Task: give the experimental result for SrTiO3 (I4/mcm, 20 atoms per cell, 50 K).
Answer: volume of the conventional unit cell 236.4 Å³

Task: give the experimental result for Th (β, bcc, Im-3m, 2 atoms per cell).
Answer: volume of the conventional unit cell 69.43 Å³

Task: give the experimental result for C4H2SSe (P-1, Z = 4, 293 K, diffraction).
Answer: volume of the conventional unit cell 488 Å³

Task: give the experimental result for Nd3Si2S8Br (C2/c, Z = 4, diffraction).
Answer: volume of the conventional unit cell 1286 Å³

Task: give the experimental result for C9H11NO2 (P-1, 46 atoms per cell, 293 K, diffraction).
Answer: volume of the conventional unit cell 420.5 Å³

Q: What volume of the conventional unit cell has been measured for TbFe6Ge6 (Cmcm, 52 atoms per cell, single crystal, 250 K, single-crystal X-ray diffraction)?
A: 738.2 Å³.

Q: What volume of the conventional unit cell has been measured for Rb2S5 (P212121, Z = 4, diffraction)?
A: 809.3 Å³.

Q: What volume of the conventional unit cell has been measured for (NH4)2PtCl6 (I1_1 cubic, Fm-3m, Z = 4)?
A: 951 Å³.

Q: What volume of the conventional unit cell has been measured for B (alpha, rhombohedral, R-3m, hexagonal axes, 36 atoms per cell, single crystal, 300 K, hexagonal setting, single-crystal X-ray diffraction)?
A: 263.6 Å³.

Task: give the experimental result for Mg2SnS4 (Pnma, 28 atoms per cell, single crystal, 296 K, single-crystal X-ray diffraction).
Answer: volume of the conventional unit cell 606.4 Å³

Q: What volume of the conventional unit cell has been measured for SmGe2Ru2 (I4/mmm, 10 atoms per cell, diffraction)?
A: 177.6 Å³.

Q: What volume of the conventional unit cell has been measured for Cs3CoCl5 (I4/mcm, 36 atoms per cell, single crystal, X-ray diffraction)?
A: 1240 Å³.